{"formula": "KCrSe2", "sg": "R-3m", "xc": "DFT-r2SCAN", "Cv(50 K) [J/(mol K)]": 29.2, "Cv(100 K) [J/(mol K)]": 66.0, "Cv(200 K) [J/(mol K)]": 88.8, "Cv(298 K) [J/(mol K)]": 94.8, "Cv(600 K) [J/(mol K)]": 98.4, "Cv(1000 K) [J/(mol K)]": 99.2}
{"formula": "Fe5B2", "sg": "C2/c", "xc": "PBEsol+DMFT", "γ [mJ/(mol K²)]": 70.28}
{"formula": "Ca3Y2ScSe6", "sg": "C2/m", "xc": "DFT-r2SCAN", "ΔE_hull [meV atom⁻¹]": 33, "E_coh [eV atom⁻¹]": 4.91, "DOS at EF [per eV per atom]": 0.41, "band value of the electronic specific heat coefficient [mJ/(mol K²)]": 11.5, "density ρ [g/cm³]": 4.68}
{"formula": "La2MgSiO6", "sg": "R-3", "xc": "DFT-r2SCAN", "phonon entropy Sph(50 K) [J/(mol K)]": 11, "phonon entropy Sph(100 K) [J/(mol K)]": 43, "phonon entropy Sph(200 K) [J/(mol K)]": 117, "phonon entropy Sph(298 K) [J/(mol K)]": 182, "phonon entropy Sph(600 K) [J/(mol K)]": 330, "phonon entropy Sph(1000 K) [J/(mol K)]": 451}
{"formula": "ZrPd2Cu", "sg": "I4/mmm", "case": "on the lattice of ZrPd2Au", "xc": "PBEsol+DMFT", "γ [mJ/(mol K²)]": 3.976}
{"formula": "Ag6AuBi", "sg": "P-6m2", "xc": "DFT-r2SCAN", "ΔE_hull [meV atom⁻¹]": 66, "E_coh [eV atom⁻¹]": 2.83, "DOS at EF [per eV per atom]": 0.25, "band value of the electronic specific heat coefficient [mJ/(mol K²)]": 4.64, "density ρ [g/cm³]": 11.6, "spin-orbit-corrected formation energy per atom [eV atom⁻¹]": 0.048}
{"formula": "α-CdSO4", "sg": "Pmn21", "case": "at 8 GPa", "measured": "CdSO4 (Pmn21) at ambient pressure: heat capacity 99.6 J/(mol K) (298.15 K, calorimetry); CdSO4 (orthorhombic, Pmn21) at ambient pressure: standard entropy 123 J/(mol K) (298 K)", "xc": "DFT-r2SCAN", "lowest optical phonon frequency at Γ (imaginary shown as negative) [cm⁻¹]": 65.83, "mean coefficient of linear thermal expansion at room temperature [ppm/°C]": 6.985, "heat-capacity-weighted average of the mode Grüneisen parameters at room temperature": 1.046, "Cp (300 K) [J/(mol K)]": 98.70, "entropy (298.15 K) [J/(mol K)]": 114.06}
{"formula": "LaW2N3", "sg": "P4/mmm", "xc": "PET-MAD, harmonic, at constant volume, on a structure that the potential relaxed and DFT didn't", "lattice specific heat Cv at 298 K (harmonic phonons, ML potential) [J/(mol K)]": 122.4}
{"formula": "AuCu3-type UTl3", "measured": "formation enthalpy -60.2 kJ/mol, or -0.156 eV/atom (AuCu3 type, 298 K, dynamic differential calorimetry)", "xc": "DFT-r2SCAN", "ΔE_hull [meV atom⁻¹]": 0.0, "E_coh [eV atom⁻¹]": 2.97, "DOS at EF [per eV per atom]": 0.61, "band value of the electronic specific heat coefficient [mJ/(mol K²)]": 5.80, "density ρ [g/cm³]": 13.12, "spin-orbit-corrected formation energy per atom [eV atom⁻¹]": -0.072}
{"formula": "Nb5N6", "sg": "P63/mcm", "xc": "DFT-r2SCAN", "ΔE_hull [meV atom⁻¹]": 0.0, "E_coh [eV atom⁻¹]": 6.82, "DOS at EF [per eV per atom]": 0.41, "band value of the electronic specific heat coefficient [mJ/(mol K²)]": 10.6, "density ρ [g/cm³]": 7.45}
{"formula": "HgBeTe2", "sg": "I-42d", "xc": "r²SCAN+rVV10, harmonic", "high-to-low edge ratio of the lowest-lying vibrational band gap at the r2SCAN level (1 if no gap opens)": 2.57, "r2SCAN-calculated energy of zero-point motion [meV atom⁻¹]": 33.0, "r2SCAN vibrational entropy at 298 K [J/(mol K)]": 158.0}
{"formula": "amorphous Ta18.8Ga13.6O67.5", "xc": "r²SCAN+rVV10", "remark": "a learned potential made the glass", "vibrational entropy S_vib at room temperature [k_B per atom]": 2.42, "energy of zero-point motion [meV atom⁻¹]": 71.8}